trigonal Au₂SrTe₂ [P-3m1], at 300 K by r2SCAN+rVV10 → frequency at 50% cumulative lattice thermal conductivity for 100 nm grains 31 1/cm, frequency at 90% cumulative lattice thermal conductivity for 100 nm grains 143 1/cm
Mn2Au [I4/mmm] by r2SCAN → absorption cross section per particle volume (C_abs/V) for a small sphere immersed in water, 400 to 700 nm 12 μm²/μm³, absorption cross section per particle volume (C_abs/V) for a small sphere immersed in water, 700 to 1350 nm 6.6 μm²/μm³
tetragonal NbO₄Ti [I-4m2] by HSE06 → net spin moment 0.15 Bohr magnetons per atom
orthorhombic IrZn₅ [Cmmm] by r2SCAN → shortest Zn–Zn bond length 2.66 angstrom, shortest Ir–Zn bond length 2.67 angstrom
orthorhombic CdSSe₄Zn₄ [Imm2], CB electrons by r2SCAN + spin-orbit coupling → 900 K Seebeck coefficient when doped to 1e+18 carriers per cubic centimeter -384 μV K⁻¹, 900 K Seebeck coefficient when doped to 1e+19 carriers per cubic centimeter -197 μV K⁻¹, 900 K Seebeck coefficient when doped to 1e+20 carriers per cubic centimeter -68 μV K⁻¹
trigonal Cm₂TeS₂ [P-3m1] by r2SCAN+rVV10 → cell volume per atom 27.6 Å³/atom
AgC4N3 [Ima2], Ge substituting for N (site 1 of 2), 1 in 12 by SevenNet-0+D3(BJ) (machine-learned potential) (remark: doubtful: it relaxed to a cell whose proportions differ from the given one's by over 8%) → substitution energy E_sub 1.91 eV
Ti4TaPt5 [P4/mmm] by r2SCAN → N_3d(E_F) of Ti in states/(eV·Ti atom) 0.79, N_5d(E_F) of Ta in states/(eV·Ta atom) 0.73, N_5d(E_F) of Pt in states/(eV·Pt atom) 0.23
monoclinic CdCl₂O₂Pb₂ [C2/m] by HSE06 → calculated E_gap 3.35 eV
B19 NiTi by TM → cell volume per atom 13.2 Å³/atom; vs experimental value: NiTi (P21/m): volume = 13.70 Å³/atom (diffraction)
SrBi3Fe3TiO12 [R3] by r2SCAN+U shifted to the HSE06 gap → photon energy hν at the 1 per micron onset of direct absorption 3.58 eV, calculated E_onset − E_g 0.08 eV, photon energy hν at the 10 per micron onset of direct absorption 3.77 eV, α at 589 nm (direct transitions only) 0.00 per μm, ideal solar cell efficiency for a 0.5 μm thick absorber with direct absorption only 0.9 %
monoclinic Co₅Fe₂Pt₅ [C2/m] by r2SCAN → magnitude of m_s(Fe) with SOC 3.24 μB, magnitude of m_s(Co) with SOC 2.10 μB, magnitude of m_s(Pt) with SOC 0.38 μB, total spin magnetization with SOC 18.07 μB per formula unit
rhombohedral Li₂O₆TeZr [R3] by r2SCAN → linear pressure coefficient of E_g 34.3 meV/GPa, calculated change in band gap per unit volumetric strain -4.58 eV, calculated direct-gap volume deformation potential a_V -6.07 eV, bulk modulus B 134 GPa
rhombohedral N₂ScTi [R-3m] by r2SCAN, from the Fermi surface → ⟨ω_p⟩ 5.67 eV
La2PdAl [R3m] by r2SCAN → spectral reflectance R(λ) at 450 nm 58 %, spectral reflectance R(λ) at 550 nm 56 %, spectral reflectance R(λ) at 633 nm 61 %, spectral reflectance R(λ) at 650 nm 61 %
hexagonal C₄Hf₆Sn₃ [P6₃/mmc] by PBEsol → bulk modulus B 152 GPa